Calculated properties

Compound	Space group	System	Functional	Remark	Result	expt.
ZnBe2S3	Fdd2	-	r2SCAN meta-GGA	-	convex hull distance ΔE_hull 19 meV/atom; cohesive energy (E_coh) 4.11 eV/atom; theoretical density 3.11 g/cm^3	-
Cr5O8	#12	-	r2SCAN+U	-	Cr 3d electron count per atom (filled states) 4.1; occupied Cr 3d band center relative to the Fermi level -3.04 eV; O 2p electron count per atom (filled states) 5.0; occupied O 2p band center relative to the Fermi level -4.21 eV	-
TiAuIn2	#123	Ga dopant on an In site, 1 out of 16	r2SCAN meta-GGA	-	substitution energy E_sub -0.12 eV	-
Bi2TeSe2	P-3m1	-	HSE06 hybrid DFT	-	computed direct band gap 1.50 eV	Bi2TeSe2 (alloy, R-3m): band gap 0.25 eV (ARPES at 10-80 K)
Hg2Ga2S3Te	Pm	-	PET-OMat-S (machine-learned potential)	without LO-TO splitting	maximum zone-center phonon frequency (no LO-TO splitting) 323 1/cm	-
K2LiBi	#63	-	r2SCAN shifted to the HSE06 gap+SOC	-	computed onset–gap separation (E_onset − E_gap) 0.16 eV; photon energy hν at the 10 per micron onset of direct absorption 1.74 eV; direct optical absorption coefficient α at λ = 589 nm 32 per μm; ideal PCE at 0.5 μm absorber thickness (direct transitions only) 17.1 %	-
C6H16Cu2N2O12	P-1	-	r2SCAN+rVV10	-	∂E_g/∂p -19.7 meV/GPa; computed bandgap volume deformation potential α_V 0.41 eV; computed dE_g^dir/d ln V 0.41 eV; volume dependence of the magnetic moment, ∂ln m/∂ln V 0.02; B 20.7 GPa	-
NaUI4Cl2	#5	-	r2SCAN+U	-	mean on-site interatomic force constant (IFC) for Na 17 N/m; mean on-site interatomic force constant (IFC) for U 250 N/m; mean on-site interatomic force constant (IFC) for I 50 N/m; mean on-site interatomic force constant (IFC) for Cl 59 N/m	-
CrMnRu2	#38	99Ru Mössbauer spectroscopy	r2SCAN meta-GGA	-	average isomer shift relative to Ru metal -0.01 mm/s	-
Ag2MnSnTe4	Pmn21	-	r2SCAN+rVV10	-	nearest-neighbour Mn–Te distance 2.70 Å; nearest-neighbour Ag–Te distance 2.75 Å; nearest-neighbour Sn–Te distance 2.76 Å	-
La2CoAuN	P4/mmm	-	r2SCAN meta-GGA	-	La 5d projected DOS at the Fermi level (states/eV per La atom) 0.59; La 4f projected DOS at the Fermi level (states/eV per La atom) 0.092; Co 3d projected DOS at the Fermi level (states/eV per Co atom) 0.68; Au 5d projected DOS at the Fermi level (states/eV per Au atom) 0.080; N 2p projected DOS at the Fermi level (states/eV per N atom) 0.072	-
ZrSeS	#156	-	r2SCAN+SOC	The undoped crystal's own electrons and holes change the coefficient by 10 μV/K or more up to 10¹⁹ per cm³ at 900 K, and the second set's often at heavier doping and lower temperature too. Those values hang on the gap, and on giving electrons and holes the same relaxation time. r2SCAN usually makes a gap too narrow. HSE06 gives these bands a gap of 1.19 eV	a-axis Seebeck coefficient α_a (undoped, T = 600 K) -86 μV/K; a-axis Seebeck coefficient α_a (undoped, T = 900 K) -96 μV/K; intrinsic c-axis thermopower at 600 K 478 μV/K; intrinsic c-axis thermopower at 900 K 403 μV/K	-
w-BN	P63mc	N on B's site	HSE06 hybrid DFT	-	(2-/1-) defect level above the top of the valence band 5.02 eV; (2-/1-) defect level below the bottom of the conduction band 1.51 eV	-
Mg3CdS4(100) surface	#65	-	r2SCAN+rVV10	-	γ_surf 0.61 J/m2	-
C14H12N2S4	#2	pressurized to 2 GPa	HSE06+D3	-	computed energy gap 1.69 eV	-
Ta2Co12P7	#174	-	r2SCAN meta-GGA	-	Fermi-level DOS including spin-orbit effects 0.31 per eV per atom; cohesion energy calculated with SO coupling 5.04 eV/atom	-
Rb2MgZnF6	#225	-	r2SCAN meta-GGA	-	convex hull distance ΔE_hull 1 meV/atom; cohesive energy (E_coh) 4.17 eV/atom; theoretical density 4.57 g/cm^3	-
Ta2PdSe2S4	C2/m	-	r2SCAN+rVV10	may be too low, without LO-TO splitting	phonon cut-off frequency ν_max 377 1/cm	-
CsGeO6I	#149	-	HSE06 hybrid DFT	-	lowest zone-center optical phonon frequency (negative if imaginary) 51.20 1/cm	-
CuPO3F·2H2O	#14	-	r2SCAN+rVV10	-	electron effective mass m* 26.00 m_e	-
BaCoP2O7	#2	-	r2SCAN+U	-	mean Bader atomic volume of barium 23.6 Å3; mean Bader atomic volume of cobalt 10.6 Å3; mean Bader atomic volume of phosphorus 2.8 Å3; mean Bader atomic volume of oxygen 14.9 Å3	-
BaGaAlTe4	P4/nbm	-	HSE06 hybrid DFT	-	ε_inf 6.68; real part of the refractive index 2.59; linear birefringence 0.282; sub-gap reflectivity R 0.196; electronic dipole polarizability 38.1 Å³ per formula unit	-
CaAl2	#74	-	r2SCAN meta-GGA	-	Al 3p electron count per atom (filled states) 2.6; occupied Al 3p band center relative to the Fermi level -2.72 eV	-
InGa2AlSb4	#12	-	DFT-LDA	doubtful: it includes the strain energy of another functional's geometry	formation energy per atom 0.05 eV/atom	-
CoAlIrO6	#163	-	r2SCAN+U	-	D(E_F) 0.14 per eV per atom	-
BaIrZn3	Imma	-	r2SCAN meta-GGA	-	reflection dip wavelength λ_dip 410 nm; dip reflectance 30 %	-
LiAsI4	#15	-	r2SCAN+rVV10	-	computed SOC-corrected minimum direct gap 2.06 eV	-
wurtzite CdSe	P63mc	+2% biaxial strain in the (10-10) plane	GLLB-SC	-	computed energy gap 1.25 eV	unstrained CdSe (wurtzite, P63mc): band gap 1.73 eV (at Γ)
Ge2ON2	Pnnm	-	r2SCAN meta-GGA	-	formation energy per atom -0.60 eV/atom	-
Cs2NiP2	#63	-	r2SCAN+rVV10	-	VB1–VB2 splitting 0.45 eV	-
o-HfO2	#29	missing Hf atom	r2SCAN meta-GGA	the host may rearrange around v_Hf(-1); v_Hf can rearrange into a lower defect	(2-/1-) defect level above the top of the valence band 1.10 eV	-
Ir2Pt	#164	-	PET-OMAD-S (machine-learned potential)	-	volume per atom 14.4 Å3/atom	-